| compound | space group | system | expt. | functional | volume [Å^3/atom] |
|---|---|---|---|---|---|
| Ti2Zn2C | R-3m | - | - | DFT (r2SCAN) | 14.0 |
| Ca4Po3Te | Pm-3m, no. 221 | +3.6% (001) biaxial strain | - | r²SCAN+D3(BJ)-ATM | 35.8 |
| YGeTe3 | Cmc2_1, no. 36 | - | - | r²SCAN+rVV10 | 34.1 |
| intermetallic PtCu2Au | P4/mmm, no. 123 | - | - | DFT (r2SCAN) | 14.0 |
| PdPt2Ni8 | C2/m | - | - | DFT (PBEsol) | 11.7 |
| intermetallic Ba2AgAl | R3m, no. 160 | - | - | SOGGA | 39.5 |
| intermetallic HfVRhAl | F-43m, no. 216 | - | - | DFT (r2SCAN) | 15.8 |
| LiPa3O8 | I4/mmm | - | - | hybrid DFT (HSE06) | 12.4 |
| K6NaGeO3(PO4)S | P2_1, no. 4 | - | - | hybrid DFT (HSE06) | 20.6 |
| GeSbSe2F | C2/m | - | - | HSE06+D3 | 21.6 |
| GeS2 | Pnnm, no. 58 | - | GeS2 (I-42d): volume 22.88 Å³/atom (diffraction) | MS1 | 22.8 |
| Ta4CoNi | I422 | - | - | DFT (r2SCAN) | 15.4 |
| Ba5La3Zn3TaO15 | P63mc | - | - | DFT (r2SCAN) | 15.9 |
| Au2PuCl6 | C2/c | - | - | r²SCAN+rVV10 | 27.1 |
| silver vanadium sulfide (AgV2S4) | P3m1, no. 156 | - | - | r²SCAN+rVV10 | 17.0 |
| ReOs2GaGe4 | Pnn2 | - | - | DFT (r2SCAN) | 15.2 |
| ε-Ti2N | P42/mnm | - | volume 12.37 Å³/atom (diffraction) | DFT (PBEsol) | 12.0 |
| K4Ca2Cd2Bi3Sb | Fmm2 | - | - | DFT (LDA) | 33.2 |
| scheelite-type YVO4 | - | - | YVO4 (I41/amd): volume 13.28 Å³/atom (diffraction) | DFT (LDA) | 11.3 |
| SrCa5Te6 | C2/m | - | - | B1WC | 32.2 |
| Ta | Im-3m | +0.5% biaxial strain in the (111) plane | unstrained Ta (Im-3m): volume 18.01 Å³/atom (diffraction) | GAM | 18.5 |
| Ge4SSe2Te | P2/m, no. 10 | at a pressure of 6 GPa | - | SevenNet-l3i5 (machine-learned potential) | 21.1 |
| Fe3Sb7O14Br2 | R3, no. 146 | - | - | r²SCAN+U+rVV10 | 18.2 |
| intermetallic Ti3Ni2Al | P4/mmm, no. 123 | - | - | DFT (r2SCAN) | 14.3 |
| pyrite-type SnO2 | - | - | SnO2 (P42/mnm): volume 11.92 Å³/atom (diffraction) | MS1 | 11.2 |
| intermetallic CaYRhPd | P4mm, no. 99 | - | - | DFT (r2SCAN) | 20.8 |
| Cu6ZnAl2 | C2/c | - | - | DFT (r2SCAN) | 12.3 |
| calcium molybdenum oxide (Ca3MoO6) | R-3, no. 148 | - | - | r²SCAN+rVV10 | 13.7 |
| La2Pt6SiSb | Pmmn, no. 59 | - | - | DFT (r2SCAN) | 20.9 |
| intermetallic Ca3CuIn3Sn2 | P-62m, no. 189 | - | - | DFT (r2SCAN) | 25.3 |
| Ca8Zn4Ge5Si3O28 | P1, no. 1 | - | - | DFT (r2SCAN) | 12.8 |
| intermetallic NiCu3 | P4/mmm, no. 123 | - | - | AM05 | 10.9 |